DFT results

Calculations on monoclinic K3YIn2O6 in C2/m, monoclinic with r²SCAN yield an average net Bader charge per K atom of 0.81 e, an average net Bader charge per Y atom of 2.20 e, an average net Bader charge per In atom of 1.86 e and an average net Bader charge per O atom of -1.39 e. Calculations on trigonal Sr3NiGe2O8 in P-3m1, trigonal with r2SCAN+U yield a ΔE_hull of 44 meV/atom and a volumetric mass density of 5.24 g/cm^3. With r2SCAN+U+rVV10, we obtain for K2CrSnBr6 in P21/c an onset of opposite-spin states below the top of the valence band of 1.34 eV and an energy of the other spin channel's band edge above the conduction band minimum of 1.58 eV. With HSE, we obtain for tetragonal LaFe2GeP in I4mm, tetragonal a calculated energy band gap of 0.0 eV. Calculations on hexagonal CsKPdGe2 in P-6m2, hexagonal with DFT-LDA yield a wavenumber of the lowest-lying optical phonon at the Brillouin zone centre (negative if imaginary) of 23.91 1/cm. With GGA-PBEsol, we obtain for anatase TiO2 in I41/amd, tetragonal (biaxially strained by -0.8% in the (001) plane) a wavenumber of the lowest-lying optical phonon at the Brillouin zone centre (negative if imaginary) of 152.7 1/cm, a directionally averaged lattice thermal conductivity κL at 300 K of 9.504 W/m-K, a 300 K lattice thermal conductivity (LTC) transverse to the c axis of 11.40 W/m-K, a lattice contribution to the c-axis thermal conductivity at 300 K of 5.707 W/m-K and an average κL at 300 K (isotopically pure) of 9.535 W/m-K. Experiment gives TiO2 (I41/amd) a thermal conductivity of 13.9 W/(m K) (film, 345 nm, in the basal plane, 295 K, beam-offset time-domain thermoreflectance) and a thermal conductivity of 4.3 W/(m K) (film, 345 nm, along c, 295 K, time-domain thermoreflectance). Experiment gives TiO2 (anatase, I41/amd) a thermal conductivity of 5.7 W/(m K) (300 nm polycrystalline sputtered film, through-thickness, electrical conductivity below 3 S/m, pulsed light heating thermoreflectance). Calculations on cubic NaCe3Se4 in Pm-3m, cubic with HSE yield a calculated energy band gap of 0.0 eV. Calculations on rhombohedral KTlI2 in R3m, rhombohedral (+1.5% uniaxial strain parallel to [11-20]) with HSE (remark: without LO-TO splitting) yield a highest optical phonon frequency at Γ of 102 1/cm. Calculations on cubic V6IrGa(201) surface in Pm-3, cubic with r²SCAN yield a specific surface energy of 2.9 J m⁻². With r²SCAN, we obtain for monoclinic ZnP4 in P21/c, monoclinic (remark: has imaginary modes) a high-frequency relative permittivity of 12.8, a real part of the refractive index of 3.58, a birefringence Δn of 0.301, a normal-incidence reflectance below the band gap of 0.318, an electronic polarizability of 17.5 Å³ per formula unit and a maximum polar LO phonon wavenumber of 473 1/cm. With r²SCAN, we obtain for monoclinic Pd7Pt3Cu2 in P2/m, monoclinic a shortest Pd–Pd bond length of 2.47 Å, a NN Pd–Cu separation of 2.59 Å and a shortest Pt–Pt bond length of 2.69 Å. With r²SCAN, we obtain for orthorhombic Mo2Au in Fmmm, orthorhombic a V/N of 16 Å³/atom. Calculations on rhombohedral La6NiRuIn2 in R-3, rhombohedral with r²SCAN yield a DOS at EF of 0.83 per eV per atom. Calculations on non-crystalline Ge20P10Se70 with r2SCAN+rVV10 (remark: a learned potential made the glass; its conductivities tend to be high) yield a κ_min (Cahill-Pohl, 300 K) of 0.26 W/m-K, a κ_min (Cahill-Pohl, high-T limit) of 0.26 W/m-K, a compressional wave velocity of 2.19 km/s and a S-wave velocity of 1.20 km/s. Calculations on tetragonal ThV2Si2C in P4/mmm, tetragonal with r²SCAN yield an intraband plasma frequency of 2.80 eV, a r.m.s. Fermi speed of 2.85 ×10⁵ m/s, a ρλ of 19.9 ×10⁻¹⁶ Ω m², a plasma frequency along the direction where it is lowest of 1.92 eV, a largest intraband plasma frequency of 3.15 eV and a best-axis ρλ of 15.7 ×10⁻¹⁶ Ω m². Calculations on monoclinic Tl2HfSi2O7 in P21/m, monoclinic with r²SCAN yield a band gap Eg neglecting spin-orbit coupling (r2SCAN) of 4.26 eV.